Crystal, Space group, Case, lab value, Theory, Remark, Result
K3GeSe3, C2/m, "Ga substituting for Ge, 1 in 4", -, r2SCAN50, doubtful, calculated widest band gap in the vicinity of the Fermi level 2.954 eV; calculated E_LUMO − E_HOMO 2.954 eV; M_tot per cell 1 μ_B
ferroelectric LiNbO3, "R3c, rhombohedral", "substitutional Br on the O site, sublattice concentration 1/24", "undoped LiNbO3 (R3c): optical gap = 3.8 eV (single crystal, onset of fundamental absorption, approximate)", GGA-PBEsol, -, calculated widest band gap in the vicinity of the Fermi level 2.503 eV; calculated E_LUMO − E_HOMO 0.000 eV
BiO2, P-1, "Ru substituting for Bi (6-fold site), 1 in 12", undoped BiO2 (C2/c): band gap = 2.0 eV (powder), DD-PBE0, -, calculated widest band gap in the vicinity of the Fermi level 1.657 eV; calculated E_LUMO − E_HOMO 1.657 eV; M_tot per cell 3 μ_B; max. atomic spin moment m_s 1.724 μ_B
wolframite-type ScNbO4, -, "substitutional In on the Nb site, sublattice concentration 1/4", "undoped ScNbO4 (monoclinic wolframite-type, P2/c): band gap = 4.8 eV (powder, UV-vis diffuse reflectance)", HSE, -, calculated widest band gap in the vicinity of the Fermi level 3.062 eV; calculated E_LUMO − E_HOMO 1.458 eV; M_tot per cell 2 μ_B; max. atomic spin moment m_s 0.694 μ_B